Q: What does DFT-r2SCAN give for orthorhombic C2 Co1 Sc1 (Amm2)?
A: The bulk modulus B_0 is 194 GPa.

Q: What does DFT-PBEsol give for TiOS (P213)?
A: The bulk modulus B_0 is 154 GPa.

Q: What does DFT-PBEsol give for half-Heusler TiCoAs?
A: The bulk modulus B_0 is 181 GPa.

Q: What does DFT-PBEsol give for purple plague (AuAl2) (Fm-3m)?
A: The bulk modulus B_0 is 115 GPa.

Q: What does DFT-PBEsol give for cubic Mg2 Si1 (Fm-3m) (uniaxial strain ε = -0.8% along [111])?
A: The bulk modulus B_0 is 57 GPa.
In experiments on unstrained Mg2 Si1 (Fm-3m), the bulk modulus is 57 GPa.

Q: What does PET-OMAD-S (machine-learned potential) give for hexagonal N2 Nb1 Ti1 (P-6m2)?
A: The bulk modulus B_0 is 275 GPa.

Task: estimate the r2SCAN+rVV10 result for Sr2ZnO2Cl2 (I4/mmm).
Answer: bulk modulus B_0 71 GPa

Q: What does DFT-PBE give for hexagonal La1 Pt5 (P6/mmm)?
A: The bulk modulus B_0 is 179 GPa.

Task: estimate the SevenNet-0 (machine-learned potential) result for trigonal C1 N2 Ta2 W1 (P3m1).
Answer: bulk modulus B_0 252 GPa

Q: What does DFT-PBE give for tetragonal Au8 In1 Y1 (P4/m)?
A: The bulk modulus B_0 is 111 GPa.

Q: What does DFT-r2SCAN give for Ti2AlB (P63/mmc)?
A: The bulk modulus B_0 is 117 GPa.

Q: What does DFT-PBEsol give for rhombohedral Bi1 S2 Tl1 (R-3m)?
A: The bulk modulus B_0 is 48 GPa.
In the lab, Bi1 S2 Tl1 (R-3m) shows a bulk modulus of 37.65 GPa (powder, equation of state under pressure).

Task: estimate the DFT-PBEsol result for rhombohedral ordered Sc0.5Al0.5N (R3m).
Answer: bulk modulus B_0 166 GPa

Q: What does DFT-PBEsol give for trigonal As1 B4 P1 Sb2 (P3m1)?
A: The bulk modulus B_0 is 125 GPa.

Task: estimate the DFT-PBEsol result for tetragonal Ag1 Cu2 Ni1 (P4/mmm).
Answer: bulk modulus B_0 164 GPa

Q: What does DFT-r2SCAN give for hexagonal La1 Ni4 Zn1 (P-6m2)?
A: The bulk modulus B_0 is 136 GPa.

Task: estimate the DFT-PBEsol result for tetragonal Br4 K2 Pd1 (P4/mmm).
Answer: bulk modulus B_0 12 GPa

Q: What does DFT-PBE give for tetragonal B4 Co1 Cr5 (P4/m) (spin-paired calculation)?
A: The bulk modulus B_0 is 300 GPa.

Task: estimate the DFT-PBEsol result for tetragonal Al3 Cu1 (I4/mmm).
Answer: bulk modulus B_0 100 GPa

Task: estimate the vdW-DF result for CuAg3I4 (P-43m).
Answer: bulk modulus B_0 24 GPa

Task: estimate the DFT-PBE result for orthorhombic Au1 Eu1 Mg1 (Pnma).
Answer: bulk modulus B_0 47 GPa

Task: estimate the DFT-r2SCAN result for trigonal Be2 C2 Ta1 (P-3m1).
Answer: bulk modulus B_0 263 GPa

Task: estimate the DFT-r2SCAN result for triclinic Au4 Cs1 Ga3 Mn1 (P1).
Answer: bulk modulus B_0 64 GPa

Q: What does DFT-PBEsol give for In2AlP3 (Imm2)?
A: The bulk modulus B_0 is 73 GPa.

Q: What does r2SCAN+rVV10 give for trigonal Ag3 In1 Te4 Tl2 (P-3m1)?
A: The bulk modulus B_0 is 34 GPa.

Task: estimate the DFT-PBE result for cubic ordered Hf0.75Ti0.25 (Pm-3m).
Answer: bulk modulus B_0 103 GPa

Q: What does DFT-r2SCAN give for Tc3N2 (P3m1)?
A: The bulk modulus B_0 is 340 GPa.

Task: estimate the DFT-r2SCAN result for TiAu2 (Immm).
Answer: bulk modulus B_0 164 GPa

Q: What does SevenNet-0 (machine-learned potential) give for fcc Cu?
A: The bulk modulus B_0 is 143 GPa.
In experiments on it, the bulk modulus is 140 GPa (293 K, soft).

Q: What does DFT-PBEsol give for hexagonal Al1 Ti3 (P63/mmc) (external pressure of 1.5 GPa)?
A: The bulk modulus B_0 is 127 GPa.
Experimentally, Al1 Ti3 (P63/mmc) at ambient pressure has a bulk modulus of 113 GPa.

Task: estimate the PET-MAD-S 1.6 (machine-learned potential) result for hexagonal Al2 Rh1 Ti1 (P-6m2).
Answer: bulk modulus B_0 125 GPa

Task: estimate the DFT-PBEsol result for Zn3HgSe4 (P-43m).
Answer: bulk modulus B_0 62 GPa